DFT results

Formula	Space group	Case	Method	Remark	Result	expt.
U6Co	I4/mcm	-	r2SCAN meta-GGA	-	U 6d PDOS at E<sub>F</sub> (states/eV/U atom) 0.30; U 5f PDOS at E<sub>F</sub> (states/eV/U atom) 1.43; Co 3d PDOS at E<sub>F</sub> (states/eV/Co atom) 0.55	-
spinel CdCr2S4	Fd-3m	-	LAK	-	magnetic moment per atom 0.86 μB/atom	net moment 0.857 μB/atom (at 2 K, by SQUID magnetometry, on a single crystal)
Gd<sub>4</sub>GaSbS<sub>9</sub>	#41	-	HSE06+D3	in its own antiferromagnetic order	magnetic moment per atom 0.00 μB/atom	-
NiPdSi2	P21/m	at 300 K	r2SCAN meta-GGA	metallic, and in good metals electrons carry most of the heat; the lattice part leaves out scattering by electrons, so may be too high	electronic thermal conductivity κ<sub>e</sub> at 300 K estimated using the Wiedemann-Franz law 47 W/m-K; phonon thermal conductivity 6.1 W/m-K; lattice thermal conductivity κ<sub>pure</sub> of isotopically pure material 6.2 W/m-K; lattice thermal conductivity of a polycrystal with 100 nm grains 4.0 W/m-K; lattice contribution to the thermal diffusivity 2.2 mm²/s; heat capacity at constant volume (C<sub>v</sub>) 2.76 MJ/(m³ K); anharmonic linewidth/frequency (heat-capacity-weighted, %) 1.5	-
RbNp(SO<sub>4</sub>)<sub>2</sub>	#14	-	r2SCAN+U	-	number of 4p electrons per rubidium atom in filled states 6.0; occupied Rb 4p band center relative to the valence band maximum -10.15 eV; number of 6d electrons per neptunium atom in filled states 1.1; occupied Np 6d band center relative to the valence band maximum -6.17 eV; number of 5f electrons per neptunium atom in filled states 4.2; occupied Np 5f band center relative to the valence band maximum -0.12 eV	-
anhydrite III (CaSO<sub>4</sub>)	#180	-	r2SCAN meta-GGA	-	enthalpy of formation -2.38 eV atom⁻¹	formation enthalpy -340.27 kcal/mol (soluble, α)
Ti4InO2S	P-6m2	-	SevenNet-l3i5 (machine-learned potential)	-	average volume per atom 13.4 Å³ per atom	-
HgC<sub>12</sub>N<sub>6</sub>H<sub>8</sub>Br<sub>2</sub>	#2	-	r2SCAN with spin–orbit coupling	The undoped crystal's own electrons and holes change the coefficient by 10 μV/K or more up to 10¹⁸ per cm³ at 900 K, and the second set's often at heavier doping and lower temperature too. Those values hang on the gap, and on giving electrons and holes the same relaxation time. r2SCAN usually makes a gap too narrow. HSE06 gives these bands a gap of 2.51 eV	thermoelectric power of the undoped crystal at 900 K 357 μV K⁻¹	-